Computed values

At the r2SCAN+rVV10 level, SnWO5 (space group P-1) shows a calculated lowest direct bandgap of 2.32 eV.

According to HSE06, Rb$_3$GdSc$_2$O$_6$ (space group C2/m) has a calculated lowest direct bandgap of 4.79 eV and a calculated E$_g$^SOC of 4.72 eV.

According to HSE06, LuHO (space group F-43m) has a calculated lowest direct bandgap of 5.61 eV.

According to r2SCAN, Li3NbTe4 (space group P-43m) has a calculated lowest direct bandgap of 1.99 eV.

According to HSE06, Cu$_2$In$_2$Te$_3$S (space group C2) has a calculated lowest direct bandgap of 0.99 eV.

At the HSE06 level, CsCl-type calcium telluride shows a calculated lowest direct bandgap of 0.37 eV, a calculated E$_g$^SOC of 0.36 eV and a calculated SOC-corrected minimum direct gap of 0.36 eV. In the lab, CaTe (Fm-3m) shows an optical gap of 4.1 eV.

According to HSE06, LiBaP (space group P6$_3$/mmc) has a calculated lowest direct bandgap of 1.69 eV.

At the HSE06 level, BiMg$_2$InO$_6$ (space group R3) shows a calculated lowest direct bandgap of 2.66 eV, a calculated E$_g$^SOC of 2.62 eV and a calculated SOC-corrected minimum direct gap of 2.68 eV.

According to HSE06, Sr2SnIrO6 (space group P21/c) has a calculated lowest direct bandgap of 1.66 eV.

At the r2SCAN+U level, Na3NpBr6 (space group P21/c) shows a calculated lowest direct bandgap of 2.80 eV and a calculated E$_g$^SOC of 2.65 eV.

According to HSE06, Sr$_4$N$_2$BrCl (space group P2/m) has a calculated lowest direct bandgap of 2.90 eV and a calculated E$_g$^SOC of 2.89 eV.

At the HSE06 level, Pb4Zr2Sb2O13 (space group Imm2) shows a calculated lowest direct bandgap of 3.39 eV, a calculated E$_g$^SOC of 2.39 eV and a calculated SOC-corrected minimum direct gap of 3.26 eV.

At the HSE06 level, ZnV$_4$O$_{11}$ (space group C2/m) shows a calculated lowest direct bandgap of 3.44 eV.

At the HSE06 level, Y$_3$Si$_6$N$_{11}$ (space group P4bm) shows a calculated lowest direct bandgap of 4.33 eV and a calculated E$_g$^SOC of 4.31 eV.

According to HSE06, Cs2Ge2Se5 (space group C2/c) has a calculated lowest direct bandgap of 2.71 eV and a calculated E$_g$^SOC of 2.68 eV.

At the HSE06 level, Hf3Ni4Bi4 (space group I-42m) shows a calculated lowest direct bandgap of 1.15 eV, a calculated E$_g$^SOC of 0.56 eV and a calculated SOC-corrected minimum direct gap of 1.05 eV.